{"compound": "sodium gallium sulfide NaGaS2", "space_group": "#122", "system": "using the AgGaS2 cell parameters", "method": "rVV10", "theoretical direct gap Eg,dir [eV]": 2.983}
{"compound": "ε-indium monoselenide", "space_group": "#187", "system": "+3.6% uniaxial deformation along [11-20], cell otherwise fixed", "method": "HSE12s", "theoretical direct gap Eg,dir [eV]": 0.969, "observed": "unstrained InSe (P-6m2): band gap = 1.31 eV (4 K, near-band-edge photoluminescence peak)"}
{"compound": "MgCdS2", "space_group": "R3m", "method": "GLLB-SC", "theoretical direct gap Eg,dir [eV]": 3.577}
{"compound": "Na2Ba2UO2S4", "space_group": "#2", "system": "uniaxial strain ∥ [001]: +2.4%", "method": "DD-r2SCANH", "theoretical direct gap Eg,dir [eV]": 3.344}
{"compound": "Mg3HgS3Te", "space_group": "Pmm2", "method": "r2SCAN+SOC", "theoretical direct gap Eg,dir [eV]": 1.266}
{"compound": "MgZn3Se3Te", "space_group": "#38", "method": "HSEsol", "theoretical direct gap Eg,dir [eV]": 2.085, "harmonic mean of the directional hole effective masses [m_0]": 0.289}
{"compound": "barium hexafluoronickelate(IV)", "space_group": "#166", "method": "DFT-HSE06", "theoretical direct gap Eg,dir [eV]": 4.211}
{"compound": "magnesium calcium sulfide MgCa2S3", "space_group": "#71", "method": "MN12-SX", "theoretical direct gap Eg,dir [eV]": 4.362}